Simulation summary

Task: estimate the PET-MAD-S 1.6 (machine-learned potential) result for trigonal YCdRbCl<sub>6</sub> (space group P312).
Answer: C44 7.11 GPa, maximum zone-centre vibrational frequency of the computational cell 260.7 cm⁻¹, Poisson's ratio (Hill) 0.316, longitudinal acoustic velocity (polycrystalline average) 2.865 km s⁻¹, transverse elastic wave velocity in the polycrystal 1.487 km s⁻¹ and θ<sub>D</sub> from elastic constants 154.5 K

Task: estimate the r2SCAN result for hexagonal AlAuTi<sub>4</sub>N<sub>2</sub> (space group P-6m2).
Answer: worst-axis ρ<sub>0λ</sub> 25.7 ×10⁻¹⁶ Ω m²

Task: estimate the vdW-DF result for tetragonal Ga<sub>4</sub>Ca (space group I4/mmm).
Answer: E<sub>form</sub> -0.35 eV per atom

Task: estimate the r2SCAN result for rhombohedral AlZn<sub>2</sub>IrSc<sub>4</sub> (space group R-3m).
Answer: CIELAB lightness 77, a* coordinate in CIELAB color space -1, b* (CIELAB color) 7 and CIELAB chroma C* 7

Task: estimate the PET-OMAD-S (machine-learned potential) result for Nb5Ir (space group Cmmm) (at 4 GPa).
Answer: mean atomic volume 16.5 Å3/atom

Task: estimate the r2SCAN result for orthorhombic CuNi<sub>8</sub>Pa<sub>2</sub>Si (space group Pmmm).
Answer: total magnetic moment per atom 0.00 μ_B/atom

Task: estimate the r2SCAN+U result for trigonal NbCr<sub>2</sub>Sr<sub>3</sub>O<sub>9</sub> (space group P-3m1).
Answer: calculated bandgap energy 0.27 eV

Task: estimate the r2SCAN result for tetragonal Zn<sub>2</sub>Ir<sub>4</sub>FeHf (space group P4/mmm).
Answer: nearest-neighbour Fe–Ir distance 2.61 angstrom, nearest-neighbour Ir–Zn distance 2.61 angstrom and nearest-neighbour Hf–Ir distance 2.71 angstrom

Task: estimate the r2SCAN result for rhombohedral Ti<sub>3</sub>NiCu<sub>2</sub>S<sub>8</sub> (space group R-3m).
Answer: calculated bandgap energy 0.00 eV

Q: What does r2SCAN give for cubic GaPtBa (100) (space group P2<sub>1</sub>3) (terminated by Pt over BaGa)?
A: The outward relaxation of surface Pt atoms relative to the slab center is -0.63 angstrom.

Q: What does HSE12 give for tetragonal Zn<sub>2</sub>HgTe<sub>3</sub> (100) (space group I-4m2) (8.8 Å thick film)?
A: The surface electron affinity (EA) is 3.48 eV.

Task: estimate the r2SCAN result for monoclinic NpBa<sub>2</sub>Rb<sub>2</sub>O<sub>6</sub> (space group C2/m).
Answer: calculated minimum vertical gap between the valence and conduction bands 2.22 eV and calculated E<sub>g</sub>^SOC 1.90 eV

Q: What does r2SCAN+U give for triclinic V<sub>4</sub>O<sub>3</sub>F<sub>9</sub> (space group P1)?
A: The Curie–Weiss temperature is 260 K.

Q: What does r2SCAN+rVV10 give for PtSTe on MoSSe?
A: The E<sub>bind</sub> is 16.01 meV/Å², the vertical distance between the layers is 3.752 angstrom and the interface dipole is -0.053 eV.

Q: What does r2SCAN+rVV10 give for D03 Fe<sub>3</sub>Ge?
A: The total magnetic moment per atom is 1.79 μ_B/atom.
Experimentally, it has a saturation moment per atom of 1.323 μB (saturation magnetisation).

Task: estimate the r2SCAN result for orthorhombic Cd<sub>2</sub>SiO<sub>5</sub> (211) (space group Imm2) (remark: may be polar).
Answer: E<sub>surf</sub> 0.89 J/m2

Q: What does r2SCAN give for orthorhombic RuW<sub>4</sub>Ta<sub>3</sub> (space group Pmm2)?
A: The electronic density of states near the Fermi level (within about 0.2 eV) is 0.677 states/eV per atom.

Task: estimate the r2SCAN result for orthorhombic Rh<sub>3</sub>MgGe<sub>2</sub> (space group Pnma).
Answer: ρ 8.83 g/cm3, E<sub>compound</sub> − E<sub>competing</sub> phases 34 meV atom⁻¹, cohesive energy per atom 4.88 eV per atom and Fermi-level density of states 0.34 per eV per atom

Q: What does r2SCAN+U give for monoclinic FeAg<sub>2</sub>SrF<sub>8</sub> (space group P2/m)?
A: The energy offset ΔE to the next same-spin valence band is 0.17 eV.

Task: estimate the PBEsol+DMFT result for Sc2TaNbN4O2 (space group Pm).
Answer: largest local d moment surviving at long times in the paramagnet 0.037 μB and maximum instantaneous local moment of a d shell 1.479 μB

Q: What does r2SCAN give for Cu2ZrSe3 (space group C2/m)?
A: The band gap pressure coefficient is -43.6 meV/GPa, the calculated band-gap deformation potential dE_g/d ln V is 2.11 eV, the calculated direct-gap volume deformation potential a<sub>V</sub> is 0.93 eV and the bulk modulus (K) is 48.5 GPa.

Task: estimate the r2SCAN+rVV10 result for monoclinic ordered SnSe<sub>0.5</sub>S<sub>0.5</sub> (space group P2<sub>1</sub>/m).
Answer: nearest-neighbour Sn–S distance 2.64 angstrom and nearest-neighbour Sn–Se distance 2.76 angstrom

Q: What does r2SCAN+rVV10 give for monoclinic SnCdSbAs (space group Cc) (600 K)?
A: The Λ<sub>median</sub> of heat-carrying phonons is 82 nm, the median v<sub>g</sub> (heat carriers) is 1.9 km s⁻¹ and the median τ of heat-carrying phonons is 42 ps.

Task: estimate the r2SCAN result for tetragonal Al<sub>2</sub>SiS (space group I-42d).
Answer: lattice constant a 5.545 angstrom, unit cell dimension c 11.27 angstrom, ρ 2.188 g/cm3, mean nearest-neighbour distance 2.409 angstrom and average nearest-neighbor distance around Al (CN = 4) 2.414 angstrom

Task: estimate the r2SCAN with HSE06 band edges result for Tl<sub>3</sub>Ir on a-Al<sub>2</sub>O<sub>3</sub> (remark: a learned potential made the glass; doubtful).
Answer: hole injection barrier 4.654 eV

Task: estimate the r2SCAN result for orthorhombic NpNiSr<sub>2</sub>S<sub>5</sub> (space group Cmc2<sub>1</sub>).
Answer: conduction-band density-of-states effective mass 8.1 m_e, effective conduction band density of states (300 K) 5.8e+20 cm^-3, spacing of the two lowest conduction bands in the spin channel of the CBM 0.00 eV, m<sub>h</sub> 1.0 m_e, valence band DOS mass 2.0 m_e and effective density of states in the valence band at 300 K 7e+19 cm^-3

Task: estimate the r2SCAN result for SrPdAg (space group Cmcm).
Answer: mean atomic volume 23.2 Å3/atom

Q: What does r2SCAN give for monoclinic Zr<sub>8</sub>C<sub>3</sub>N<sub>2</sub> (space group C2/m)?
A: The mean Bader effective charge Q<sub>B</sub> of Zr is 1.34 e, the mean Bader effective charge Q<sub>B</sub> of C is -2.27 e and the mean Bader effective charge Q<sub>B</sub> of N is -1.97 e.

Task: estimate the r2SCAN result for tetragonal CoZrAs<sub>2</sub> (space group P4/nmm).
Answer: ω<sub>p</sub> 3.97 eV, rms band velocity at the Fermi level 5.70 ×10⁵ m/s, resistivity–mean free path product (ρλ) 19.5 ×10⁻¹⁶ Ω m², min. plasma freq. 2.13 eV, largest principal plasma frequency 4.62 eV and resistivity scaling figure of merit ρλ for the best axis 14.9 ×10⁻¹⁶ Ω m²

Q: What does r2SCAN+rVV10 shifted to the HSE06 gap give for rhombohedral YCsTeSe (space group R3m)?
A: The calculated blueshift of the absorption onset from the bandgap is 0.79 eV, the direct optical absorption onset E<sub>onset</sub> at 10 μm⁻¹ is 3.09 eV, the optical absorption coefficient for vertical transitions at a wavelength of 589 nm is 0.00 per μm and the maximum theoretical PV efficiency for a 0.5-micrometer-thick absorber (direct absorption only) is 4.5 %.

Q: What does r2SCAN+rVV10 give for CsCl-type HoHg(100)/tetragonal RbAlF<sub>4</sub>(001)?
A: The minimum distance across the interface d<sub>min</sub> is 3.60 angstrom and the interface dipole is 0.855 eV.

Q: What does r2SCAN give for tetragonal Al<sub>5</sub>AgNi<sub>4</sub> (space group P4/mmm)?
A: The lattice constant a is 2.879 angstrom, the unit cell dimension c is 15.18 angstrom, the ρ is 6.302 g/cm3 and the mean nearest-neighbour distance is 2.505 angstrom.